Simulation summary

ScYSr₃As₄ (Pnma, No. 62) / r2SCAN / density: 4.35 g/cm³ / energy above competing phases: 73 meV/atom / cohesive energy: 4.23 eV/atom
luberoite (Pt₅Se₄) / r2SCAN / reflectance (450 nm): 46 % / reflectance (550 nm): 54 % / reflectance (633 nm): 56 % / reflectance (650 nm): 57 %
C₂H₁₀Cr₂N₂O₇ (C2/c, No. 15) / r²SCAN + spin-orbit coupling / valence spin splitting: 0.00 meV / valence spin splitting coefficient α: 0.00 eV Å / conduction spin splitting: 0.00 meV / conduction spin splitting coefficient α: 0.00 eV Å
NaTl2NpCl6 (C2/m) / r²SCAN+U / energy above hull: 38 meV/atom / density: 4.80 g/cm³
Ni₂Si (Pnma, No. 62) / r2SCAN / mean phonon frequency (Ni): 201 cm-1 / mean phonon frequency (Si): 319 cm-1
MnGa2S4 (I-4) / SevenNet-0 (machine-learned potential) / lowest optical phonon at the zone centre (negative if imaginary): 91.76 cm⁻¹
Nb2VRu3 (P4/mmm) / r2SCAN / field gradient Vzz (Nb): -0.24 ×10²¹ V/m² / field gradient's asymmetry (Nb): 0.00 / quadrupole coupling size (Nb): 1.82 MHz / highest NQR line (Nb): 0.304 MHz / field gradient Vzz (V): 1.06 ×10²¹ V/m² / field gradient's asymmetry (V): 0.00
CuYSrS₃ (Cmcm, No. 63) / PET-OMAD-S (machine-learned potential) / lowest optical phonon at the zone centre (negative if imaginary): 67.57 cm⁻¹
cubic TiSrO₃ (Pm-3m, No. 221) / r2SCAN / volume: 11.9 Å³ per atom; vs observed: volume 11.91 Å³/atom (diffraction)
AsSe₂ (C2/m, No. 12), holes in the valence band / HSE06 + spin-orbit coupling / Seebeck coefficient at 900 K (doping 1e+18 per cm³): 667 μV/K / Seebeck coefficient at 900 K (doping 1e+19 per cm³): 514 μV/K / Seebeck coefficient at 900 K (doping 1e+20 per cm³): 317 μV/K / Seebeck coefficient at 900 K (doping 1e+21 per cm³): 135 μV/K
Na₂S₂O₃ (P2₁/c, No. 14), F_{O} defect, site 4e at 0.16 0.7 0.12, in the growth that favours it most / r²SCAN with HSE06 band edges / formation energy with Fermi level at valence band top (charge +1): -0.06 eV / formation energy with Fermi level at valence band top (charge 0): 1.21 eV / formation energy with Fermi level at valence band top (charge -1): 4.16 eV
MnCeNa₂Cl₈ (P2/m, No. 10) / r²SCAN+U+rVV10 shifted to the HSE06 gap / calculated onset above band gap: 0.15 eV / onset of direct absorption at 10 per μm: 1.72 eV / direct absorption at 589 nm: 0.78 per μm / efficiency of an ideal solar cell 0.5 μm thick by direct absorption: 22.2 %
Pd3Ag (Pmm2) / r2SCAN / formation energy: -0.01 eV per atom
Rb2ZrAs2 (Ibam) / an optimally tuned hybrid (PBE-based, with a spin-orbit correction) / calculated excess of the least direct gap over the band gap, by the optimally tuned hybrid: 0.00 eV
Y3RuIn2 (Cmmm) / r2SCAN / states at the Fermi level per eV per atom of its element (Y 4d): 0.38 / states at the Fermi level per eV per atom of its element (Ru 4d): 0.54 / states at the Fermi level per eV per atom of its element (In 5s): 0.032 / states at the Fermi level per eV per atom of its element (In 5p): 0.25
Ga₂ZnTe₃Se (P1, No. 1) / r²SCAN and r²SCAN+rVV10 / largest Pockels coefficient: 6.42 pm/V / largest n3r: 164 pm/V / largest n3r over the permittivity along the field: 14.4 pm/V
ordered Mg₀.₇₅Cd₀.₂₅O (Pmn2₁, No. 31) / r2SCAN / elastic constant (C11): 180 GPa / elastic constant (C12): 99.4 GPa / elastic constant (C13): 93.0 GPa / elastic constant (C22): 179 GPa / elastic constant (C23): 91.9 GPa / elastic constant (C33): 158 GPa
SnZnNb₆ (Cmmm, No. 65) / r2SCAN / resistivity times mean free path along worst axis: 20.3 ×10⁻¹⁶ Ω m²
K2Li2TlHg2VS8 (P222) / r2SCAN / volume: 25.5 Å³ per atom
Al₅PtRhSr (Imm2, No. 44) / r2SCAN / plasma frequency: 4.83 eV / rms Fermi velocity: 6.53 ×10⁵ m/s / resistivity times mean free path: 14.5 ×10⁻¹⁶ Ω m² / lowest plasma frequency: 3.95 eV / highest plasma frequency: 5.59 eV / resistivity times mean free path along best axis: 11.2 ×10⁻¹⁶ Ω m²
PdKCs₂Cl₅F (Cm, No. 8), on the lattice of Rb2KPdCl5F / PBEsol / calculated band gap: 0.00 eV
ZnYLa₂S₅ (Cmc2₁, No. 36) / r2SCAN / states at the Fermi level: 0.17 per eV per atom
2H-WSe₂ (P6₃/mmc, No. 194), v_{W}–Ta_{W} pair / HSE06 (remark: another spin is within 0.1 eV) / net spin moment (charge 0): 3 μB / net spin moment (charge -1): 2 μB / net spin moment (charge -2): 3 μB
Ga₃Mn₄Y₂C₃ (C2, No. 5) / r2SCAN / states at the Fermi level per eV per atom of its element (Y 4d): 0.33 / states at the Fermi level per eV per atom of its element (Mn 3d): 0.52 / states at the Fermi level per eV per atom of its element (Ga 4s): 0.023 / states at the Fermi level per eV per atom of its element (Ga 4p): 0.16 / states at the Fermi level per eV per atom of its element (C 2p): 0.14
CdSiAs₂ (P-4m2, No. 115) / r²SCAN+rVV10 / bulk modulus: 69 GPa
PbSrBr₄ (P2/m, No. 10) / r2SCAN / r2SCAN gap without the coupling: 3.60 eV
Ca3In2As4 (Pnnm), electrons / HSE06 + spin-orbit coupling / Seebeck coefficient at 300 K (doping 1e+18 per cm³): -212 μV/K / Seebeck coefficient at 300 K (doping 1e+19 per cm³): -77 μV/K / Seebeck coefficient at 300 K (doping 1e+20 per cm³): -84 μV/K
Au₃Pt₂Pd₆ (P-1, No. 2) / r2SCAN / plasma frequency: 4.27 eV / rms Fermi velocity: 3.39 ×10⁵ m/s / resistivity times mean free path: 12.1 ×10⁻¹⁶ Ω m² / lowest plasma frequency: 4.07 eV / highest plasma frequency: 4.54 eV / resistivity times mean free path along best axis: 11.6 ×10⁻¹⁶ Ω m²
CeFe3B2 (Cmmm) / r2SCAN / absorption of a small sphere in water (400 to 700 nm): 14 μm²/μm³ / absorption of a small sphere in water (700 to 1350 nm): 4.2 μm²/μm³
BaZrB₂O₆ (R-3c, No. 167) / r²SCAN+rVV10 / shear modulus: 35 GPa / Young's modulus: 94 GPa
PdIr₄B₄ (P-1, No. 2) / r2SCAN / mean Bader basin volume (Ir): 17.4 Å³ / mean Bader basin volume (Pd): 18.9 Å³ / mean Bader basin volume (B): 6.6 Å³
CsVS₂O₈(0001) surface (P-3, No. 147), outermost layer a half layer of Cs, subsurface O, from the bulk band edges / HSE06 / surface ionization energy: 5.12 eV